With DFT (PBEsol), we obtain for TiIr2Ga [I4/mmm] (-3% uniaxial strain along [001]) a calculated VBM–CBM gap of 0.0 eV.

With rMS-RPBEl, we obtain for Rh3NiGa2 [P-3m1] a calculated VBM–CBM gap of 0.0 eV.

With hybrid DFT (HSE06), we obtain for C4H10N2O [P2_1/c] a calculated VBM–CBM gap of 7.1 eV.

With hybrid DFT (HSE06), we obtain for MgAu2HF11 [P21/c] a calculated VBM–CBM gap of 4.1 eV.

With DFT-LDA, we obtain for La2GeBr2 [P-3m1] (+1.12% shear strain between [1-100] and [11-20]) a calculated VBM–CBM gap of 0.3 eV.

Calculations on In3GaTe3Se [Pm] with HSE06+D3 yield a calculated VBM–CBM gap of 0.8 eV.

With r2SCANh, we obtain for Li11AgZr4Nb4Te8O48 [P1] a calculated VBM–CBM gap of 2.9 eV.

Calculations on B4C (boron carbide) [Cm] with hybrid DFT (HSE06) yield a calculated VBM–CBM gap of 3.8 eV. When B4C (rhombohedral, R-3m) is measured, the band gap is 2.1 eV (298 K, listed as direct).

Calculations on SrAgBiTe3 [P21/m] with hybrid DFT (HSE06) yield a calculated VBM–CBM gap of 1.3 eV.

Calculations on Tl2TeI6 [P2_1/c] with G0W0 with spin-orbit coupling yield a calculated VBM–CBM gap of 2.2 eV. As measured, Tl2TeI6 (P21/c) has an optical gap of 1.47 eV (optical).

With hybrid DFT (HSE06), we obtain for Au3In [Pm-3m] a calculated VBM–CBM gap of 0.0 eV.

With optPBE-vdW, we obtain for InGa2Te3 [C2/m] a calculated VBM–CBM gap of 0.7 eV.

Calculations on MoVSe4 [P-6m2] with rVV10 yield a calculated VBM–CBM gap of 0.0 eV.

Calculations on Pd6AlBi [P4/mmm] with hybrid DFT (HSE06) yield a calculated VBM–CBM gap of 0.0 eV.

Calculations on alpha-zinc diphosphide [P4_32_12] (+3% biaxial strain in the (001) plane, other dimensions held) with HISS yield a calculated VBM–CBM gap of 2.5 eV. In experiments on unstrained ZnP2 (P43212), the band gap is 2.1 eV (single crystal, indirect gap).

With r2SCAN+rVV10, we obtain for CuHgUI6 [C2] a calculated VBM–CBM gap of 0.0 eV.

Calculations on AgInTeSe [I2_12_12_1] with WC yield a calculated VBM–CBM gap of 0.0 eV.

Calculations on La2AgSbS5 [Cmc2_1] with hybrid DFT (HSE06) yield a calculated VBM–CBM gap of 0.9 eV.

Calculations on Fe3As2O8 [P-1] with hybrid DFT (HSE06) yield a calculated VBM–CBM gap of 2.4 eV.

Calculations on NiTe2O5 [Pnma] with hybrid DFT (HSE06) yield a calculated VBM–CBM gap of 3.9 eV.

With hybrid DFT (HSE06), we obtain for In31NbSe32 [R3m] a calculated VBM–CBM gap of 0.9 eV.

Calculations on TlCd2F5 [Cmcm] with DFT (r2SCAN) yield a calculated VBM–CBM gap of 3.5 eV.

With hybrid DFT (HSE06), we obtain for Mg6BiSbN [F-43m] a calculated VBM–CBM gap of 0.0 eV.

With hybrid DFT (HSE06), we obtain for C12H8N2O7S [Cc] a calculated VBM–CBM gap of 3.8 eV.

With r2SCAN+rVV10, we obtain for LiTlCl4 [C2/m] a calculated VBM–CBM gap of 2.4 eV.

With hybrid DFT (HSE06), we obtain for beta-cristobalite silica [I-42d] (+1.2% shear strain between [110] and [001]) a calculated VBM–CBM gap of 7.7 eV. In the lab, unstrained SiO2 (phase not stated) shows a band gap of 9.0 eV (indirect).

Calculations on Ag2SiF6 (silver hexafluorosilicate) [C2/m] with hybrid DFT (HSE06) yield a calculated VBM–CBM gap of 4.6 eV.

With r2SCAN+U+rVV10, we obtain for Tl5V3Cl12 [P-62m] a calculated VBM–CBM gap of 0.0 eV.

Calculations on La2HfO5 [Pnma] with DFT (r2SCAN) yield a calculated VBM–CBM gap of 4.4 eV.

With DFT (r2SCAN), we obtain for Cu8In3Sn [R3m] a calculated VBM–CBM gap of 0.0 eV.

Calculations on ZrWCoSi2 [I-4m2] with rVV10 yield a calculated VBM–CBM gap of 0.0 eV.

Calculations on BaMoAsO6 [P-31c] with PBEsol+DMFT yield a calculated VBM–CBM gap of 0.3 eV.